crystal, symmetry, case, functional, result, observed
In3 Mg1, "Pm-3m, #221", -, DFT (PBEsol), min. optical phonon freq. at Γ (imag. as negative) 66.17 cm^-1; coefficient of linear expansion at 300 K averaged over the three principal axes 26.43 ppm/K; Grüneisen parameter at 300 K 2.111; C_p(300 K) 103.96 J/(mol K); entropy S at T = 298.15 K 196.16 J/(mol K), -
Co1 Nb1, "P4/mmm, #123", -, PBEsol+DMFT, Sommerfeld coefficient 6.114 mJ/(mol K²), -
Hf2Ti3Ir, P63/mmc, -, r2SCAN meta-GGA, E above hull 0.0 meV atom⁻¹; E_coh 6.10 eV per atom; electronic DOS g(E_F) 1.22 per eV per atom; bare linear specific-heat coefficient γ_b 17.34 mJ/(mol K²); theoretical density 10.64 g/cm^3; spin-orbit-corrected formation energy per atom -0.454 eV per atom, -
Hf1 Se1 Ti2, "Cmcm, #63", -, r2SCAN meta-GGA, E above hull 0.0 meV atom⁻¹; E_coh 5.29 eV per atom; electronic DOS g(E_F) 0.57 per eV per atom; bare linear specific-heat coefficient γ_b 5.40 mJ/(mol K²); theoretical density 8.44 g/cm^3; spin-orbit-corrected formation energy per atom -0.728 eV per atom, -
Se3 Te1 W2, "Pm, #6", -, r2SCAN+rVV10, E above hull 61 meV atom⁻¹; E_coh 4.99 eV per atom; electronic DOS g(E_F) 0.08 per eV per atom; bare linear specific-heat coefficient γ_b 1.14 mJ/(mol K²); theoretical density 8.87 g/cm^3; spin-orbit-corrected formation energy per atom -0.411 eV per atom, -
MgCr2S4, Fd-3m, -, "harmonic phonons (r2SCAN+rVV10, with PBEsol+U's Born charges)", r2SCAN ratio of the top to the bottom of the first phonon gap (1 if gapless) 1.04; ZPVE (r²SCAN) 48.5 meV atom⁻¹; entropy of lattice vibrations at 298 K at the r2SCAN level 161.0 J/(mol K); harmonic phonon specific heat C_ph at 298 K using the r2SCAN functional 151.9 J/(mol K), -
C3 Cd2 N6 Sr1, "C2/m, #12", -, r2SCAN meta-GGA, coefficient of linear expansion at 300 K averaged over the three principal axes 9.360 ppm/K; Grüneisen parameter at 300 K 1.086; C_p(300 K) 210.4 J/(mol K); entropy S at T = 298.15 K 254.9 J/(mol K), -
Ti3B2, P4/mbm, -, r2SCAN meta-GGA, E above hull 77 meV atom⁻¹; E_coh 5.92 eV per atom; electronic DOS g(E_F) 0.52 per eV per atom; bare linear specific-heat coefficient γ_b 6.15 mJ/(mol K²); theoretical density 4.64 g/cm^3, -
Ag1 Rh1 Sr4, "C2/c, #15", -, r2SCAN meta-GGA, E above hull 16 meV atom⁻¹; E_coh 2.79 eV per atom; electronic DOS g(E_F) 0.58 per eV per atom; bare linear specific-heat coefficient γ_b 8.22 mJ/(mol K²); theoretical density 4.38 g/cm^3, -
Cu1 Ge1 Hf4, "I422, #97", -, r2SCAN meta-GGA, E above hull 46 meV atom⁻¹; E_coh 5.93 eV per atom; electronic DOS g(E_F) 1.07 per eV per atom; bare linear specific-heat coefficient γ_b 15.12 mJ/(mol K²); theoretical density 12.45 g/cm^3; spin-orbit-corrected formation energy per atom -0.392 eV per atom, -
Ni8 P1 Sb2, "C2/m, #12", on the lattice of Ni8As2P, PBEsol+DMFT, Sommerfeld coefficient 15.19 mJ/(mol K²), -
Ba1 Mg9 Pd3, "C2/m, #12", -, r2SCAN meta-GGA, E above hull 64 meV atom⁻¹; E_coh 2.62 eV per atom; electronic DOS g(E_F) 0.51 per eV per atom; bare linear specific-heat coefficient γ_b 15.6 mJ/(mol K²); theoretical density 4.03 g/cm^3, -
CuNiSb, P4/nmm, on the lattice of RhNiSb, PBEsol+DMFT, Sommerfeld coefficient 5.211 mJ/(mol K²), -
Co, Fm-3m, -, PBEsol+DMFT, Sommerfeld coefficient 10.65 mJ/(mol K²), Co (P63/mmc): Sommerfeld coefficient = 4.74 mJ/(mol K²) (low-temperature calorimetry)
Hf1 O8 Si2 Ti1, "I-4m2, #119", -, r2SCAN meta-GGA, coefficient of linear expansion at 300 K averaged over the three principal axes 3.514 ppm/K; Grüneisen parameter at 300 K 0.937; C_p(300 K) 198.7 J/(mol K); entropy S at T = 298.15 K 169.8 J/(mol K), -
MgP2, Cmce, -, r2SCAN meta-GGA, vibrational entropy at 50 K 3.9 J/(mol K); vibrational entropy at 100 K 18.3 J/(mol K); vibrational entropy at 200 K 49.5 J/(mol K); vibrational entropy at 298 K 73.8 J/(mol K); vibrational entropy at 600 K 122.1 J/(mol K); vibrational entropy at 1000 K 159.6 J/(mol K), -
Mo5 Nb4 V1, "P4/mmm, #123", -, r2SCAN meta-GGA, E above hull 20 meV atom⁻¹; E_coh 5.97 eV per atom; electronic DOS g(E_F) 0.58 per eV per atom; bare linear specific-heat coefficient γ_b 13.8 mJ/(mol K²); theoretical density 9.25 g/cm^3, -
As1 Ge1 P2 Sn2, "Fmm2, #42", -, r2SCAN meta-GGA, E above hull 87 meV atom⁻¹; E_coh 3.31 eV per atom; electronic DOS g(E_F) 0.25 per eV per atom; bare linear specific-heat coefficient γ_b 3.48 mJ/(mol K²); theoretical density 5.68 g/cm^3; spin-orbit-corrected formation energy per atom 0.034 eV per atom, -
As1 Au1 Si1, "C2, #5", -, r2SCAN meta-GGA, heat capacity at 50 K and constant volume 20.4 J/(mol K); heat capacity at 100 K and constant volume 40.2 J/(mol K); heat capacity at 200 K and constant volume 60.0 J/(mol K); heat capacity at 298 K and constant volume 67.2 J/(mol K); heat capacity at 600 K and constant volume 72.9 J/(mol K); heat capacity at 1000 K and constant volume 74.1 J/(mol K), -
wurtzite AlN, P63mc, -, PET-OMAD-S (machine-learned potential), min. optical phonon freq. at Γ (imag. as negative) 225.3 cm^-1; coefficient of linear expansion at 300 K averaged over the three principal axes 3.350 ppm/K; linear thermal expansivity normal to the c-axis at 300 K 4.190 ppm/K; linear thermal expansion coefficient parallel to the c axis at 300 K 1.669 ppm/K; Grüneisen parameter at 300 K 0.795; C_p(300 K) 30.82 J/(mol K), "linear thermal expansion coefficient = 4 10⁻⁶/K (hexagonal, single crystal, whisker), linear thermal expansion coefficient = 5.3 10⁻⁶/K (in the basal plane, 293 to 1073 K), linear thermal expansion coefficient = 4.2 10⁻⁶/K (along c, 293 to 1073 K), heat capacity = 30.2 J/(mol K) (ceramic, 300 K)"
Ge1 Sb2 Sc6 Se3, "C2/m, #12", -, r2SCAN meta-GGA, E above hull 33 meV atom⁻¹; E_coh 4.85 eV per atom; electronic DOS g(E_F) 0.35 per eV per atom; bare linear specific-heat coefficient γ_b 9.8 mJ/(mol K²); theoretical density 5.11 g/cm^3; spin-orbit-corrected formation energy per atom -1.453 eV per atom, -
B1 Cl2 K1 O3 Zn2, "R32, #155", -, r2SCAN meta-GGA, heat capacity at 50 K and constant volume 58.5 J/(mol K); heat capacity at 100 K and constant volume 107.1 J/(mol K); heat capacity at 200 K and constant volume 151.2 J/(mol K); heat capacity at 298 K and constant volume 172.8 J/(mol K); heat capacity at 600 K and constant volume 203.4 J/(mol K); heat capacity at 1000 K and constant volume 216.0 J/(mol K), -
Al2 Cl8 Ti1, "C2/c, #15", -, r2SCAN+U+rVV10, heat capacity at 50 K and constant volume 86 J/(mol K); heat capacity at 100 K and constant volume 155 J/(mol K); heat capacity at 200 K and constant volume 219 J/(mol K); heat capacity at 298 K and constant volume 244 J/(mol K); heat capacity at 600 K and constant volume 266 J/(mol K); heat capacity at 1000 K and constant volume 272 J/(mol K), -
C1 N5 Ti6, "R32, #155", -, PBEsol+DMFT, Sommerfeld coefficient 41.72 mJ/(mol K²), -